Compound; Symmetry; Case; experiment; Functional; Remark; Result
PbCd2HfO6; R3; -; -; DFT-HSE06; -; calculated bandgap 2.78 eV
Al5P2Bi3; Imm2; -; -; MACE-MPA-0 (machine-learned potential); without LO-TO splitting; highest Γ-point phonon frequency 371 cm-1
ordered In0.5Ga0.5N; R3m; -; In0.5Ga0.5N (alloy, wurtzite, P63mc): band gap 1.75 eV (film, 295 K, optical absorption); DFT-HSE06; -; calculated smallest valence-to-conduction band gap at the same k-point 1.184 eV
Ti2Pd2GaSb; I-42d; -; -; DFT-r2SCAN; -; "rigidity modulus 51.7 GPa; Young's modulus 137 GPa; ν 0.33; density ρ 7.46 g cm⁻³; inverse volume compressibility 134 GPa; A^U 0.48"
SrHgPb; Cmc21; point defect La(Sr), 1 out of 8; -; DFT-PBEsol; -; N(E) within ~0.4 eV of E_F 0.329 states/eV per atom
orthorhombic ZnSiN2; Pna21; Al on Zn's site; -; r²SCAN with HSE06 band edges; -; "(+/0) charge transition level above the VBM 4.80 eV; donor ionization energy (+/0) 0.05 eV"
BaSn(PO4)2; C2/m; -; -; DFT-r2SCAN; -; "main component V_zz of the EFG tensor at P -2.89 ×10²¹ V/m²; quadrupole asymmetry parameter for phosphorus 0.05"
K2AgAuS2; Ama2; -; -; DFT-HSE06; doubtful: it includes the strain energy of another functional's geometry; relative energy vs. the P-6m2 ordering with 0% heteroatomic pairs -0.777 meV/atom